Calculated properties

We ran r2SCAN on Cr2O12RuSr6 (P-1, #2) and found that its asymptotic Curie temperature is -388 K.
When F6OsRa (R-3m, #166) is calculated with r2SCAN, the asymptotic Curie temperature is -0.44 K.
We ran r²SCAN+U on MnO6Sr2W (P21/c, #14) and found that its asymptotic Curie temperature is -56 K. As measured, it has a Curie-Weiss temperature of -71 K.
When O19Re4Sr7 (C2/m, #12) is calculated with r2SCAN (remark: With all its spins parallel, the crystal lies 29 meV per spin above this order in r2SCAN, which is far more than in the model. So its spins don't follow the model, and none of these values can be relied on), the asymptotic Curie temperature is 357 K.
When LiMo3O4(PO4)3 (P-1) is calculated with r²SCAN+U, the asymptotic Curie temperature is -16 K.
When Cr4OF11 (P2) is calculated with r²SCAN+U, the asymptotic Curie temperature is 564 K.
We ran r²SCAN+U+rVV10 on Br4CsKMn (P21/m, #11) and found that its asymptotic Curie temperature is -4.8 K.
When MnInCl6 (C2) is calculated with r²SCAN+U+rVV10, the asymptotic Curie temperature is 5.3 K.